DFT results

Task: estimate the DFT-HSE06 result for IrFr5O6 (space group C2/m, No. 12).
Answer: sizes of the largest moments within atomic spheres (Ir) 0.79 μB and sizes of the largest moments within atomic spheres (O) 0.21 μB

Q: What does DFT-HSE06 give for the point defect Ni_Sc in scandium oxysulphide (space group P63/mmc, No. 194)?
A: The transition level above valence band (-1/-2) is 2.84 eV and the transition level below conduction band (-1/-2) is 0.34 eV.

Q: What does DFT-r2SCAN give for ZnSi(BO3)2 (space group R-3)?
A: The hole self-trapping energy is 0.74 eV and the depth of the self-trapped hole's level is 2.30 eV.

Task: estimate the DFT-r2SCAN result for Al2Ga3Zn2 (space group Immm, No. 71).
Answer: colour CIELAB (L*) 93, colour CIELAB (a*) -1, colour CIELAB (b*) 0.00 and colour CIELAB (C*) 1

Task: estimate the r2SCAN+rVV10 result for Pm-3m NdZn(110) on Immm V3B4(001).
Answer: work of separation 3.70 J/m², shortest distance across 2.29 Å and contact potential -0.74 eV

Task: estimate the DFT-HSE06 result for Pt4Zn5Mg3O16 (space group P2/m, No. 10).
Answer: volume 11 Å³ per atom

Q: What does DFT-r2SCAN give for CuPt2Cr (space group I4/mmm, No. 139)?
A: The states at the Fermi level per eV per atom of its element (Cr 3d) is 0.59, the states at the Fermi level per eV per atom of its element (Pt 5d) is 0.26 and the states at the Fermi level per eV per atom of its element (Cu 3d) is 0.12.

Task: estimate the DFT-r2SCAN result for Sr3Pd2Al4 (space group C2/m).
Answer: unscreened plasma energy of free electrons 3.36 eV, least unscreened plasma energy over polarisations 2.21 eV, lowest plasmon 11.05 eV, plasmonic quality −ε1/ε2 at 633 nm 0.67, sunlight absorbed by an opaque piece 38 % and daylight through a 10 nm film 38 %

Q: What does r2SCAN+D3(BJ) give for PdSn2TeS4Se (space group P1, No. 1)?
A: The hole mass (harmonic mean over directions) is 0.504 m_e.

Q: What does HSE06 + spin-orbit coupling give for electrons in the conduction band of tellurium pentoxide (space group P21, No. 4)?
A: The Seebeck coefficient at 600 K (doping 1e+18 per cm³) is -613 μV/K, the Seebeck coefficient at 600 K (doping 1e+19 per cm³) is -416 μV/K, the Seebeck coefficient at 600 K (doping 1e+20 per cm³) is -225 μV/K and the Seebeck coefficient at 600 K (doping 1e+21 per cm³) is -68 μV/K.

Task: estimate the DFT-r2SCAN result for a neutral V vacancy in V3Ir4Al8 (space group Pm-3m) (30-atom cell, from the pure elements).
Answer: formation energy 0.7 eV

Task: estimate the r2SCAN+U result for NaUO5C (space group Pmn21, No. 31).
Answer: volume 14 Å³ per atom

Task: estimate the r2SCAN + spin-orbit coupling result for electrons in the conduction band of Ga5AgTe8 (space group C2, No. 5) (remark: The undoped crystal's own electrons and holes change the coefficient by 10 μV/K or more up to 10¹⁹ per cm³ at 600 K and up to 10¹⁹ at 900 K, and the second set's often at heavier doping and lower temperature too. Those values hang on the gap, and on giving electrons and holes the same relaxation time. r2SCAN usually makes a gap too narrow. HSE06 gives these bands a gap of 0.56 eV).
Answer: highest power factor over relaxation time (with a coefficient of at least 100 microvolt per K, 300 K) 2.4 ×10¹⁰ W/(m K² s)

Q: What does r2SCAN + spin-orbit coupling give for mobile holes (h⁺) in rubidium chloroplatinate (space group Fm-3m, No. 225)?
A: The Seebeck coefficient at 900 K (doping 1e+18 per cm³) is 792 μV/K, the Seebeck coefficient at 900 K (doping 1e+19 per cm³) is 594 μV/K, the Seebeck coefficient at 900 K (doping 1e+20 per cm³) is 395 μV/K and the Seebeck coefficient at 900 K (doping 1e+21 per cm³) is 192 μV/K.

Task: estimate the r2SCAN+rVV10 result for Ba2ZnAs2 (space group Ibam).
Answer: rms displacement at 298 K (As, a) 0.108 Å, rms displacement at 298 K (As, b) 0.103 Å and rms displacement at 298 K (As, c) 0.099 Å

Task: estimate the DFT-HSE06 result for C on O's site in KErO2 (space group R-3m) (remark: further charges may be stable; 4f levels left out).
Answer: transition level above valence band (+4/0) 2.31 eV, transition level below conduction band (+4/0) 3.33 eV, transition level above valence band (0/-1) 3.56 eV, transition level below conduction band (0/-1) 2.08 eV, transition level above valence band (-1/-2) 4.34 eV and transition level below conduction band (-1/-2) 1.30 eV

Q: What does DFT-r2SCAN give for GaSc5Sb2 (space group I4/mcm, No. 140)?
A: The plasma frequency is 2.24 eV, the rms Fermi velocity is 2.73 ×10⁵ m/s, the resistivity times mean free path is 28.9 ×10⁻¹⁶ Ω m², the lowest plasma frequency is 1.56 eV, the highest plasma frequency is 3.20 eV and the resistivity times mean free path along best axis is 15.1 ×10⁻¹⁶ Ω m².

Q: What does r2SCAN+rVV10 give for rocksalt mercury(II) telluride?
A: The shear modulus is 19 GPa and the Young's modulus is 52 GPa.
In experiments on HgTe (F-43m), the shear modulus is 14.7 GPa and the Young's modulus is 39.4 GPa (290 K, Hill average from single-crystal stiffnesses).

Task: estimate the r2SCAN with HSE06 band edges result for F on O's site in K-phase YSiO2N (space group C2/c) (site 8f at 0.14 0.15 0.2, in the growth that favours it most) (remark: further charges may be stable; By its imaginary polar vibration the perfect crystal would distort at 0 K, and these numbers are for the undistorted form).
Answer: formation energy with Fermi level in mid gap 0.38 eV

Task: estimate the DFT-r2SCAN result for GaZnAgS3 (space group Cm, No. 8).
Answer: electrons per atom (filled shells, Ag 4d) 9.8, band centre from the valence band top (filled shells, Ag 4d) -3.17 eV, electrons per atom (filled shells, Zn 3d) 10, band centre from the valence band top (filled shells, Zn 3d) -6.95 eV, electrons per atom (filled shells, Ga 4s) 1.0 and band centre from the valence band top (filled shells, Ga 4s) -8.54 eV

Task: estimate the SevenNet-l3i5 (machine-learned potential) result for YFe2CoC (space group P4/mmm) (remark: doubtful: the cell is unstable against strain in DFT).
Answer: elastic constant C44 46.33 GPa, Poisson's ratio (Hill average) 0.367, longitudinal speed of sound in a polycrystal 6.576 km/s, transverse speed of sound in a polycrystal 3.010 km/s and elastic Debye temperature 440.3 K

Task: estimate the DFT-r2SCAN result for Ce2Ti2O5Se2 (space group I4/mmm).
Answer: theoretical band gap 0.0 eV

Q: What does DFT-HSE06 give for C4H7LiO2 (space group P21/c, No. 14)?
A: The theoretical layer band gap is 6.66 eV.

Q: What does r2SCAN+U give for VW3(PO4)6 (space group P1)?
A: The elastic constant (C24) is -5.4 GPa, the elastic constant (C25) is -6.8 GPa, the elastic constant (C26) is 0.4 GPa, the elastic constant (C34) is 6.7 GPa, the elastic constant (C35) is -1.6 GPa and the elastic constant (C36) is -0.4 GPa.